Calculated properties

Compound; Space group; Case; Theory; Remark; Result; measured
tetragonal TiSnS4; I-4, tetragonal; -; PET-OMAD-S (machine-learned potential); -; formation energy -0.67 eV per atom; -
trigonal In2AlN3; P3m1, trigonal; -; HSE06+D3(BJ); -; calculated smallest valence-to-conduction band gap at the same k-point 1.379 eV; -
PdBi; P63/mmc; -; r²SCAN+rVV10; -; "largest plasma energy ħω_p along any direction 7.37 eV; plasma frequency anisotropy (ω_p,max − ω_p,min) 0.52 eV"; -
InTeCl; Pnnm; -; r²SCAN, of the electrons alone, at long wavelengths; -; "birefringence Δn 0.460; index of refraction 2.406"; -
B19 TiAu martensite; -; -; r²SCAN; -; net magnetic moment μ 0.00 Bohr magnetons per atom; -
tetragonal AgCdVO4; I-4, tetragonal; -; r²SCAN; -; "volumetric mass density 4.71 g/cm^3; cohesion energy 4.51 eV per atom"; -
monoclinic MnCrMoO6; C2/m, monoclinic; -; r²SCAN; -; calculated min. direct gap 0.58 eV; -
orthorhombic copper monosulfide; -; -; r²SCAN+rVV10, from the Fermi surface; -; mean intraband plasma frequency 3.45 eV; CuS (P63/mmc): plasma energy 4.5 eV (nanostructure, Drude fit)
monoclinic ReAuP4; C2/m, monoclinic; -; r²SCAN; -; volume 17.7 Å^3/atom; -
BaLaAlO4; P4/mmm; -; r²SCAN; -; "volumetric mass density 6.36 g/cm^3; cohesion energy 6.30 eV per atom"; -
orthorhombic LiPaO3; Pmmn, orthorhombic; -; r²SCAN; -; "volumetric mass density 7.99 g/cm^3; cohesion energy 6.66 eV per atom"; -
tetragonal Ta5As4; I4/m, tetragonal; -; r²SCAN; -; "volumetric mass density 12.00 g/cm^3; formation energy ΔE_cp relative to the most competing phases -13 meV/atom; cohesion energy 6.29 eV per atom; density of states at the Fermi level 0.29 per eV per atom"; -
Cs3Ir2Br9; P-3m1; interstitial H; the study of a defect in HSE06 (on r²SCAN+rVV10's structures); -; "E_C − E_D (HSE06) 1.20 eV; HSE06 defect acceptor level above the VBM 0.94 eV; deepest defect level from the nearest band edge (HSE06) 0.88 eV"; -
triclinic HgGaF4; P-1, triclinic; -; r²SCAN; -; "volumetric mass density 6.36 g/cm^3; formation energy ΔE_cp relative to the most competing phases 36 meV/atom; cohesion energy 3.49 eV per atom"; -
monoclinic LiCuSb2S4; P2_1/m, monoclinic; -; r²SCAN; -; optical dielectric constant 9.60; -
orthorhombic SrBi2O3(TeO3); Cmc2_1, orthorhombic; -; r²SCAN; -; "optical dielectric constant 4.90; lowest Γ-point optical vibrational wavenumber 44 1/cm; top of the phonon spectrum at Γ with the LO–TO correction applied 711 1/cm; mean wavenumber of the polar vibrational modes 113 1/cm"; -
monoclinic ScIn3Cl6; P2_1/c, monoclinic; nonmagnetic calculation; r²SCAN+rVV10; -; "volumetric mass density 3.58 g/cm^3; cohesion energy 3.61 eV per atom"; -
cubic sodium molybdate; Fd-3m, cubic; -; r²SCAN; -; "energy gain on self-trapping of an excess electron 0.94 eV; energy of the self-trapped electron level below the conduction band edge 2.07 eV; depth of the self-trapped electron level on Mo 2.07 eV"; -
NiAs-type lanthanum monoiodide; -; -; linear response in r²SCAN; -; electron-phonon mass enhancement parameter λ 0.23; -
KOH; P21/c; -; HSE; without LO-TO splitting; highest optical phonon frequency at Γ 3720 1/cm; -
BaBiF6; R-3; -; r²SCAN+rVV10; -; "volumetric mass density 6.30 g/cm^3; formation energy ΔE_cp relative to the most competing phases 87 meV/atom; cohesion energy 4.28 eV per atom"; -
cubic lithium zinc phosphide; F-43m, cubic; -; GGA-PBEsol; -; volume 15.2 Å^3/atom; volume 16.08 Å³/atom (diffraction)
HfTiTc; I4mm; -; GGA-PBEsol; -; volume 16.8 Å^3/atom; -
cubic Mg3HgSe4; P-43m, cubic; -; r²SCAN+rVV10; -; volume 26.7 Å^3/atom; -